Simulation summary

Calculations on 2H-Ge (+2.4% biaxial strain in the (11-20) plane, other dimensions held) with Tersoff (force field) (remark: without LO-TO splitting) yield an ω<sub>max</sub>(Γ) of 317 cm-1. Measurements on unstrained Ge (4-layer polytype, P63/mmc) find a highest zone-centre phonon of 299 cm⁻¹ (powder, Raman).

With r2SCAN meta-GGA, we obtain for LaAg<sub>2</sub>Al<sub>4</sub>Si [P4/nmm] a σ<sub>abs</sub>/V for a small spherical nanoparticle in water at λ = 400–700 nm of 12 μm²/μm³ and a σ<sub>abs</sub>/V for a small spherical nanoparticle in water at λ = 700–1350 nm of 5.3 μm²/μm³.

With r2SCAN + SOC, we obtain for free holes in Bi<sub>4</sub>Se<sub>5</sub>S [C2/m] (remark: The undoped crystal's own electrons and holes change the coefficient by 10 μV/K or more up to 10²⁰ per cm³ at 300 K, up to 10²¹ at 600 K and up to 10²¹ at 900 K, and the second set's often at heavier doping and lower temperature too. Those values, of which some even have their sign reversed, hang on the overlap, and on giving electrons and holes the same relaxation time. r2SCAN can close a real gap. HSE06 gives these bands a gap of 0.07 eV) a peak relaxation-time-normalized power factor at 300 K of 10 ×10¹⁰ W/(m K² s), a peak relaxation-time-normalized power factor at 600 K of 22 ×10¹⁰ W/(m K² s) and a peak relaxation-time-normalized power factor at 900 K of 18 ×10¹⁰ W/(m K² s).

Calculations on YCoRuGa<sub>2</sub> [I-4m2] with r2SCAN meta-GGA yield a nearest-neighbour Co–Ga distance of 2.39 angstrom, a nearest-neighbour Ru–Ga distance of 2.39 angstrom and a nearest-neighbour Y–Co distance of 3.19 angstrom.

With r2SCAN+rVV10, we obtain for Sr<sub>2</sub>Rh<sub>2</sub>GeSi [P4mm] a shear elastic modulus of 31.4 GPa, a Young's modulus of 74.4 GPa, a Poisson's ratio ν of 0.19, a crystallographic density D<sub>x</sub> of 5.45 g cm⁻³, a modulus of hydrostatic compression of 27.1 GPa and a universal anisotropic index of 3.3.

Calculations on HfMn2Be3 [P6/mmm] (double counting: fixed, bands: r2scan, kelvin: 600) with r2SCAN+DMFT at 600 K with a fixed double counting, paramagnetic yield a DMFT bandgap E<sub>g</sub> in the PM phase of 0.0 eV, a maximum single-axis long-lived local moment of the paramagnetic phase from DMFT of 0.95 μB and a largest instantaneous local magnetic moment along one axis from DMFT of 2.18 μB.

With r2SCAN meta-GGA, we obtain for CoPdSb<sub>2</sub> [P-3m1] a maximum local magnetic moment of 0.58 μB, a μ<sub>0M</sub> of 0.00 T, an abs((N_↑ − N_↓)/(N_↑ + N_↓)) at E<sub>F</sub> of 0.00 % and a ferromagnetic stabilization energy relative to the lowest competing magnetic order of -9 meV per magnetic atom.

Calculations on the (010) surface plane of Ag<sub>2</sub>BiBrF<sub>4</sub> [C2/m] with r2SCAN meta-GGA yield a surface energy of 0.65 J/m2.

Calculations on a nanosheet of Hf<sub>2</sub>ZrS<sub>2</sub>Se<sub>4</sub> [C2/m] (1 layer) with HSE06+D3 (remark: doubtful) yield a conduction-band effective mass of 0.37 mₑ.

With r2SCAN meta-GGA, we obtain for BaTm<sub>2</sub>O<sub>4</sub> [Pnma] an average self-force constant of Ba of 132 N/m, an average self-force constant of Tm of 239 N/m and an average self-force constant of O of 145 N/m.

Calculations on Sr3Pd4Ga4 [I-43m] with r2SCAN meta-GGA yield a single-crystal elastic constant C11 of 130 GPa, a single-crystal elastic constant C12 of 49.3 GPa and a single-crystal elastic constant C44 of 25.5 GPa.

With HSE06 hybrid DFT, we obtain for CsRb<sub>2</sub>BP<sub>2</sub> [C2/c] a calculated bandgap of 2.41 eV.

With HSE06 hybrid DFT, we obtain for a Si vacancy neighboring a Sc atom occupying a Si lattice site (VSi–ScSi) in 4H-SiC (remark: Sc_Si–v_Si(-4) may not be converged; Sc_Si–v_Si can rearrange into a lower defect) a spin magnetic moment in the -4 charge state of 1 μB.

With r2SCAN meta-GGA, we obtain for Sr2LaRh4Sb3 [P-4m2] a nearest-neighbour Rh–Sb distance of 2.59 angstrom, a nearest-neighbour La–Rh distance of 2.78 angstrom and a nearest-neighbour Sr–Rh distance of 3.41 angstrom.

With r2SCAN meta-GGA, we obtain for ZrCuGeAs [P4/nmm] a square root of the per-axis mean-square displacement (MSD) of Zr at 0 K of 0.034 angstrom, a square root of the per-axis mean-square displacement (MSD) of Cu at 0 K of 0.047 angstrom, a square root of the per-axis mean-square displacement (MSD) of Ge at 0 K of 0.038 angstrom and a square root of the per-axis mean-square displacement (MSD) of As at 0 K of 0.038 angstrom.

Calculations on SrZrSe<sub>3</sub> [Pnma] with r2SCAN + SOC (remark: The undoped crystal's own electrons and holes change the coefficient by 10 μV/K or more up to 10¹⁸ per cm³ at 600 K and up to 10¹⁹ at 900 K, and the second set's often at heavier doping and lower temperature too. Those values hang on the gap, and on giving electrons and holes the same relaxation time. r2SCAN usually makes a gap too narrow. HSE06 gives these bands a gap of 0.69 eV) yield a thermopower S (undoped, a direction, 300 K) of 376 μV/K, a thermopower S (undoped, a direction, 600 K) of 216 μV/K, a thermopower S (undoped, a direction, 900 K) of 166 μV/K, a Seebeck coefficient S<sub>b</sub> of the undoped material at 300 K of -136 μV/K, a Seebeck coefficient S<sub>b</sub> of the undoped material at 600 K of -109 μV/K and a Seebeck coefficient S<sub>b</sub> of the undoped material at 900 K of -101 μV/K.